First-principles data

With r2SCAN meta-GGA, we obtain for Ca<sub>3</sub>LaZn<sub>8</sub> in P3m1 (remark: metallic, and in good metals electrons carry most of the heat) a bulk over shear modulus of 1.69, a longitudinal sound speed of 4.27 km/s, a transverse sound speed of 2.46 km/s, a mean sound speed of 2.73 km/s, a Debye temperature of 300 K and a minimum lattice thermal conductivity of 0.70 W/(m K).
With r²SCAN+rVV10, we obtain for Ag<sub>2</sub>HgGeTe<sub>2</sub>Se<sub>2</sub> in C2 a bulk over shear modulus of 2.60, a longitudinal sound speed of 2.73 km/s, a transverse sound speed of 1.38 km/s, a mean sound speed of 1.54 km/s, a Debye temperature of 151 K and a minimum lattice thermal conductivity of 0.33 W/(m K).
With r2SCAN meta-GGA, we obtain for Ba<sub>2</sub>Sn<sub>6</sub>Bi in P-3m1 (remark: metallic, and in good metals electrons carry most of the heat) a bulk over shear modulus of 3.91, a longitudinal sound speed of 2.87 km/s, a transverse sound speed of 1.25 km/s, a mean sound speed of 1.42 km/s, a Debye temperature of 132 K and a minimum lattice thermal conductivity of 0.29 W/(m K).
With r²SCAN+rVV10, we obtain for CaLaNi<sub>2</sub> in R3m (remark: metallic, and in good metals electrons carry most of the heat) a bulk over shear modulus of 2.63, a longitudinal sound speed of 3.46 km/s, a transverse sound speed of 1.74 km/s, a mean sound speed of 1.95 km/s, a Debye temperature of 197 K and a minimum lattice thermal conductivity of 0.45 W/(m K).
Calculations on MgMnO2 in R-3m with r²SCAN+U yield a bulk over shear modulus of 1.73, a longitudinal sound speed of 7.95 km/s, a transverse sound speed of 4.54 km/s, a mean sound speed of 5.05 km/s, a Debye temperature of 694 K and a minimum lattice thermal conductivity of 2.0 W/(m K).
With r2SCAN meta-GGA, we obtain for Zr<sub>4</sub>RhCu in Cmmm (remark: metallic, and in good metals electrons carry most of the heat) a bulk over shear modulus of 2.53, a longitudinal sound speed of 5.09 km/s, a transverse sound speed of 2.59 km/s, a mean sound speed of 2.90 km/s, a Debye temperature of 322 K and a minimum lattice thermal conductivity of 0.79 W/(m K).
With r²SCAN+rVV10, we obtain for C<sub>10</sub>H<sub>7</sub>N<sub>3</sub>O<sub>5</sub>Zn in Cc a bulk over shear modulus of 2.22, a longitudinal sound speed of 4.95 km/s, a transverse sound speed of 2.62 km/s, a mean sound speed of 2.93 km/s, a Debye temperature of 413 K and a minimum lattice thermal conductivity of 1.3 W/(m K).
Calculations on Ag<sub>3</sub>NbTe<sub>2</sub>Se<sub>2</sub> in Cmm2 with r²SCAN+rVV10 yield a bulk over shear modulus of 2.21, a longitudinal sound speed of 2.63 km/s, a transverse sound speed of 1.40 km/s, a mean sound speed of 1.56 km/s, a Debye temperature of 149 K and a minimum lattice thermal conductivity of 0.31 W/(m K).
Calculations on DyPdTl in P-62m with r2SCAN meta-GGA (remark: metallic, and in good metals electrons carry most of the heat) yield a bulk over shear modulus of 3.20, a longitudinal sound speed of 3.34 km/s, a transverse sound speed of 1.57 km/s, a mean sound speed of 1.76 km/s, a Debye temperature of 188 K and a minimum lattice thermal conductivity of 0.46 W/(m K).
Calculations on CdInBr<sub>3</sub> in Pnma with r²SCAN+rVV10 yield a bulk over shear modulus of 2.07, a longitudinal sound speed of 2.60 km/s, a transverse sound speed of 1.41 km/s, a mean sound speed of 1.57 km/s, a Debye temperature of 151 K and a minimum lattice thermal conductivity of 0.32 W/(m K).
Calculations on NaHgPO<sub>4</sub> in Cmcm with r2SCAN meta-GGA yield a bulk over shear modulus of 2.14, a longitudinal sound speed of 4.58 km/s, a transverse sound speed of 2.46 km/s, a mean sound speed of 2.75 km/s, a Debye temperature of 350 K and a minimum lattice thermal conductivity of 0.97 W/(m K).
With r2SCAN meta-GGA, we obtain for BaSrAuIn in Amm2 (remark: metallic, and in good metals electrons carry most of the heat) a bulk over shear modulus of 2.45, a longitudinal sound speed of 2.50 km/s, a transverse sound speed of 1.29 km/s, a mean sound speed of 1.44 km/s, a Debye temperature of 130 K and a minimum lattice thermal conductivity of 0.26 W/(m K).
Calculations on ZrRh<sub>4</sub>Zn<sub>2</sub>Ge in P4/mmm with r2SCAN meta-GGA (remark: metallic, and in good metals electrons carry most of the heat) yield a bulk over shear modulus of 2.65, a longitudinal sound speed of 5.44 km/s, a transverse sound speed of 2.72 km/s, a mean sound speed of 3.06 km/s, a Debye temperature of 374 K and a minimum lattice thermal conductivity of 1.0 W/(m K).
Calculations on Ba<sub>2</sub>MoO<sub>5</sub> in Pna2<sub>1</sub> with r2SCAN meta-GGA yield a bulk over shear modulus of 1.78, a longitudinal sound speed of 4.43 km/s, a transverse sound speed of 2.51 km/s, a mean sound speed of 2.79 km/s, a Debye temperature of 334 K and a minimum lattice thermal conductivity of 0.85 W/(m K).
Calculations on Sc<sub>3</sub>Ag<sub>2</sub>In in P4/mmm with r2SCAN meta-GGA (remark: metallic, and in good metals electrons carry most of the heat) yield a bulk over shear modulus of 2.28, a longitudinal sound speed of 4.62 km/s, a transverse sound speed of 2.43 km/s, a mean sound speed of 2.72 km/s, a Debye temperature of 294 K and a minimum lattice thermal conductivity of 0.70 W/(m K).
Calculations on LaAl3Br12 in P3121 with r²SCAN+rVV10 yield a bulk over shear modulus of 2.03, a longitudinal sound speed of 2.14 km/s, a transverse sound speed of 1.17 km/s, a mean sound speed of 1.30 km/s, a Debye temperature of 118 K and a minimum lattice thermal conductivity of 0.23 W/(m K).
Calculations on Zr<sub>2</sub>Ta in C2/m with r2SCAN meta-GGA (remark: metallic, and in good metals electrons carry most of the heat) yield a bulk over shear modulus of 2.54, a longitudinal sound speed of 4.15 km/s, a transverse sound speed of 2.11 km/s, a mean sound speed of 2.36 km/s, a Debye temperature of 253 K and a minimum lattice thermal conductivity of 0.60 W/(m K).
Calculations on BaAgAu<sub>2</sub>Sn in I-4m2 with r2SCAN meta-GGA (remark: metallic, and in good metals electrons carry most of the heat) yield a bulk over shear modulus of 4.77, a longitudinal sound speed of 2.95 km/s, a transverse sound speed of 1.19 km/s, a mean sound speed of 1.35 km/s, a Debye temperature of 137 K and a minimum lattice thermal conductivity of 0.34 W/(m K).
With r²SCAN+U, we obtain for Fe<sub>4</sub>OF<sub>6</sub> in C2/c a bulk over shear modulus of 3.09, a longitudinal sound speed of 6.01 km/s, a transverse sound speed of 2.86 km/s, a mean sound speed of 3.21 km/s, a Debye temperature of 423 K and a minimum lattice thermal conductivity of 1.3 W/(m K).
Calculations on La<sub>2</sub>Rh<sub>2</sub>Ga in Immm with r2SCAN meta-GGA (remark: metallic, and in good metals electrons carry most of the heat) yield a bulk over shear modulus of 4.46, a longitudinal sound speed of 3.81 km/s, a transverse sound speed of 1.58 km/s, a mean sound speed of 1.79 km/s, a Debye temperature of 190 K and a minimum lattice thermal conductivity of 0.49 W/(m K).
With r2SCAN meta-GGA, we obtain for Y<sub>3</sub>Ru<sub>3</sub>InGa<sub>8</sub> in Pm-3m (remark: metallic, and in good metals electrons carry most of the heat) a bulk over shear modulus of 1.83, a longitudinal sound speed of 5.17 km/s, a transverse sound speed of 2.91 km/s, a mean sound speed of 3.23 km/s, a Debye temperature of 370 K and a minimum lattice thermal conductivity of 0.90 W/(m K).
Calculations on MgMn<sub>3</sub>Cl<sub>8</sub> in R-3m with r²SCAN+U+rVV10 yield a bulk over shear modulus of 1.84, a longitudinal sound speed of 3.80 km/s, a transverse sound speed of 2.13 km/s, a mean sound speed of 2.37 km/s, a Debye temperature of 250 K and a minimum lattice thermal conductivity of 0.56 W/(m K).
Calculations on Rb2TeI6 in Fm-3m with r²SCAN+rVV10 yield a bulk over shear modulus of 2.09, a longitudinal sound speed of 2.30 km/s, a transverse sound speed of 1.25 km/s, a mean sound speed of 1.39 km/s, a Debye temperature of 118 K and a minimum lattice thermal conductivity of 0.22 W/(m K).
Calculations on Zr<sub>2</sub>CoZn in P4/mmm with r2SCAN meta-GGA (remark: metallic, and in good metals electrons carry most of the heat) yield a bulk over shear modulus of 2.20, a longitudinal sound speed of 5.19 km/s, a transverse sound speed of 2.76 km/s, a mean sound speed of 3.09 km/s, a Debye temperature of 354 K and a minimum lattice thermal conductivity of 0.89 W/(m K).
Calculations on Th<sub>7</sub>Fe<sub>3</sub> in P6<sub>3</sub>mc with r2SCAN meta-GGA (remark: metallic, and in good metals electrons carry most of the heat) yield a bulk over shear modulus of 3.23, a longitudinal sound speed of 2.68 km/s, a transverse sound speed of 1.26 km/s, a mean sound speed of 1.41 km/s, a Debye temperature of 143 K and a minimum lattice thermal conductivity of 0.34 W/(m K). When it is measured, the Debye temperature is 152 K (from the low-temperature heat capacity, on a polycrystal).
With r2SCAN meta-GGA, we obtain for Ti<sub>6</sub>MoSb<sub>2</sub> in P-62m (remark: metallic, and in good metals electrons carry most of the heat) a bulk over shear modulus of 3.20, a longitudinal sound speed of 5.21 km/s, a transverse sound speed of 2.44 km/s, a mean sound speed of 2.75 km/s, a Debye temperature of 312 K and a minimum lattice thermal conductivity of 0.81 W/(m K).
With r2SCAN meta-GGA, we obtain for Li2PbTa2O7 in I4/mmm a bulk over shear modulus of 1.47, a longitudinal sound speed of 5.32 km/s, a transverse sound speed of 3.18 km/s, a mean sound speed of 3.52 km/s, a Debye temperature of 460 K and a minimum lattice thermal conductivity of 1.2 W/(m K).
With r2SCAN meta-GGA, we obtain for Sc5Te in Cm (remark: metallic, and in good metals electrons carry most of the heat) a bulk over shear modulus of 2.07, a longitudinal sound speed of 4.89 km/s, a transverse sound speed of 2.65 km/s, a mean sound speed of 2.96 km/s, a Debye temperature of 305 K and a minimum lattice thermal conductivity of 0.68 W/(m K).
With r2SCAN meta-GGA, we obtain for Fe<sub>3</sub>GaC in R-3m (remark: metallic, and in good metals electrons carry most of the heat) a bulk over shear modulus of 2.01, a longitudinal sound speed of 5.99 km/s, a transverse sound speed of 3.28 km/s, a mean sound speed of 3.65 km/s, a Debye temperature of 485 K and a minimum lattice thermal conductivity of 1.4 W/(m K).
Calculations on Sr3CaIr2O9 in P21/c with r2SCAN meta-GGA yield a bulk over shear modulus of 2.31, a longitudinal sound speed of 5.75 km/s, a transverse sound speed of 3.01 km/s, a mean sound speed of 3.37 km/s, a Debye temperature of 425 K and a minimum lattice thermal conductivity of 1.2 W/(m K).
With r2SCAN meta-GGA, we obtain for HfRhGa5 in P4/mmm (remark: metallic, and in good metals electrons carry most of the heat) a bulk over shear modulus of 2.42, a longitudinal sound speed of 4.57 km/s, a transverse sound speed of 2.36 km/s, a mean sound speed of 2.64 km/s, a Debye temperature of 308 K and a minimum lattice thermal conductivity of 0.79 W/(m K).
Calculations on Sr<sub>2</sub>NiTaO<sub>6</sub> in Fm-3m with r²SCAN+U (remark: metallic, and in good metals electrons carry most of the heat) yield a bulk over shear modulus of 2.33, a longitudinal sound speed of 5.99 km/s, a transverse sound speed of 3.13 km/s, a mean sound speed of 3.50 km/s, a Debye temperature of 454 K and a minimum lattice thermal conductivity of 1.3 W/(m K).